DFT results

| Formula | Space group | Case | Method | Result | experiment |
|---|---|---|---|---|---|
| spinel HgCr$_{2}$Se$_{4}$ | - | - | vdW-DF-cx | cell length a 10.753 angstrom | a = 10.737 Å (cubic spinel, 300 K, X-ray diffraction) |
| Pb$_{4}$Ga$_{4}$GeS$_{12}$ | P$\bar{4}$2$_{1}$c, No. 114 | - | optB86b-vdW | cell length a 12.750 angstrom; c lattice constant 6.077 angstrom | a = 12.673, c = 6.128 Å (tetragonal) |
| D022-Mn$_{3}$Ga | - | +1% strain applied along the [001] axis | r²SCAN | cell length a 3.806 angstrom; c lattice constant 7.385 angstrom; density 7.281 g/cm³; avg. NN distance r$_{NN}$ 2.651 angstrom; smallest first-neighbour distance of gallium 2.651 angstrom; maximum first-shell Ga–neighbour separation r$_{max}$ 2.691 angstrom | unstrained Mn3Ga (tetragonal D0_22, I4/mmm): a = 3.912, c = 7.097 Å (300 K, X-ray diffraction); unstrained Mn3Ga (tetragonal, I4/mmm): density = 7184 kg/m³ (300 K, from X-ray cell) |
| Pd$_{7}$Ni | Fm$\bar{3}$m, No. 225 | ferromagnetic | GGA-PBEsol | cell length a 7.673 angstrom; density 11.82 g/cm³; avg. NN distance r$_{NN}$ 2.713 angstrom | - |
| H$_{6}$InGaN$_{2}$F$_{6}$ | Cm, No. 8 | (001) in-plane biaxial strain of -1% | r²SCAN | cell length a 9.633 angstrom; b-axis length 5.636 angstrom; c lattice constant 5.747 angstrom; density 3.540 g/cm³; avg. NN distance r$_{NN}$ 1.470 angstrom; smallest first-neighbour distance of hydrogen 1.020 angstrom | - |
| IrTaO$_{4}$ | I4$_{1}$md, No. 109 | - | r²SCAN | cell length a 6.756 angstrom; c lattice constant 5.970 angstrom; density 10.66 g/cm³; avg. NN distance r$_{NN}$ 1.970 angstrom | - |
| hcp Al | - | substitutional germanium (Ge$_\text{Al}$), 1.39% Ge-doped | r²SCAN | cell length a 2.827 angstrom; c lattice constant 4.653 angstrom; average bond length at the dopant site (12 nearest neighbors) 2.843 angstrom; volume change per atom 0.581 % | - |
| KRb3Pd2H4 | Amm2 | -2.4% uniaxial strain along [010] | HSE | cell length a 6.105 angstrom; b-axis length 5.935 angstrom; c lattice constant 12.84 angstrom; density 3.659 g/cm³; avg. NN distance r$_{NN}$ 2.201 angstrom; smallest first-neighbour distance of palladium 1.692 angstrom | - |
| C15 NbCo2 | Fd-3m | Ag substituting for Co, 1 in 16 | r²SCAN | cell length a 6.734 angstrom; average bond length at the dopant site (6 nearest neighbors) 2.474 angstrom; volume change per atom 2.717 % | - |
| Zr$_{2}$Pt$_{2}$Se$_{5}$Te$_{3}$ | Pm, No. 6 | - | r²SCAN+rVV10 | cell length a 6.292 angstrom; b-axis length 3.828 angstrom; c lattice constant 12.59 angstrom; density 7.403 g/cm³; avg. NN distance r$_{NN}$ 2.607 angstrom; β (conventional cell) 92.78 ° | - |
| Sr$_{2}$TeSeV$_{4}$O$_{16}$ | C2/m, No. 12 | pressurized to 4.5 GPa | r²SCAN | cell length a 15.87 angstrom; b-axis length 5.708 angstrom; c lattice constant 8.008 angstrom; density 4.245 g/cm³; avg. NN distance r$_{NN}$ 1.797 angstrom; smallest first-neighbour distance of oxygen 1.652 angstrom | - |
| Sb$_{2}$STe$_{2}$ | Cm, No. 8 | pressurized to 3 GPa | r²SCAN+D3(BJ) | cell length a 14.65 angstrom; b-axis length 4.056 angstrom; c lattice constant 9.216 angstrom; density 6.457 g/cm³; avg. NN distance r$_{NN}$ 2.713 angstrom; smallest first-neighbour distance of tellurium 2.801 angstrom | - |
| CsCl-type VRu | - | silver at the vanadium position (Ag$_\text{V}$), 1 of 16 replaced | r²SCAN | cell length a 2.996 angstrom; average bond length at the dopant site (8 nearest neighbors) 2.710 angstrom; volume change per atom 0.985 % | - |
| cubic SrFeO$_{3}$ | - | rhodium at the strontium position (Rh$_\text{Sr}$), 1 of 7 replaced | r²SCAN | cell length a 3.850 angstrom; volume change per atom 1.733 % | - |
| Cu$_{3}$In$_{2}$Sn | Amm2, No. 38 | - | r²SCAN | cell length a 4.221 angstrom; b-axis length 4.223 angstrom; c lattice constant 12.29 angstrom; density 8.172 g/cm³; avg. NN distance r$_{NN}$ 2.645 angstrom | - |
| HfTiV$_{2}$Ge$_{2}$ | I4mm, No. 107 | - | r²SCAN | cell length a 3.654 angstrom; c lattice constant 14.16 angstrom | - |
| TaNi3 | P21/m | - | HSE | cell length a 4.498 angstrom; b-axis length 5.048 angstrom; c lattice constant 8.571 angstrom; beta 100.95 ° | a = 4.532, b = 5.125, c = 8.632 Å (quoted cell, on the paper's own axes) |
| AgCuSb | F-43m | - | r²SCAN | cell length a 6.158 angstrom; density 8.338 g/cm³; avg. NN distance r$_{NN}$ 2.667 angstrom | - |
| BaSrScNbO$_{6}$ | Cm, No. 8 | (001) in-plane biaxial strain of +1% | r²SCAN | cell length a 10.08 angstrom; b-axis length 5.828 angstrom; c lattice constant 5.773 angstrom; density 5.537 g/cm³; avg. NN distance r$_{NN}$ 2.147 angstrom; smallest first-neighbour distance of strontium 2.642 angstrom | - |
| smithsonite (ZnCO$_{3}$) | R$\bar{3}$c, No. 167 | - | HSE | cell length a 4.658 angstrom; c lattice constant 15.111 angstrom | a = 4.653, c = 15.025 Å (calcite type (smithsonite), 299 K, X-ray diffraction) |
| Co$_{21}$NiPt$_{2}$ | Immm, No. 71 | pressurized to 3 GPa | GGA-PBEsol | cell length a 4.959 angstrom; b-axis length 6.996 angstrom; c lattice constant 14.88 angstrom; density 10.85 g/cm³; avg. NN distance r$_{NN}$ 2.448 angstrom; smallest first-neighbour distance of nickel 2.422 angstrom | - |
| α-AgGaO2 | R-3m | Te substituting for Ga, 1 in 13 | r²SCAN | cell length a 3.015 angstrom; c lattice constant 18.86 angstrom; average bond length at the dopant site (6 nearest neighbors) 2.159 angstrom; volume change per atom 3.344 % | - |
| Sc$_{4}$SiTe$_{3}$ | I4/mmm, No. 139 | - | r²SCAN | cell length a 5.768 angstrom; c lattice constant 11.73 angstrom | - |
| Mg$_{2}$Zn$_{2}$S$_{3}$Se | Pm, No. 6 | -0.8% strain applied along the [010] axis | r²SCAN | cell length a 6.462 angstrom; b-axis length 3.929 angstrom; c lattice constant 6.889 angstrom; density 3.366 g/cm³; avg. NN distance r$_{NN}$ 2.376 angstrom; smallest first-neighbour distance of selenium 2.441 angstrom | - |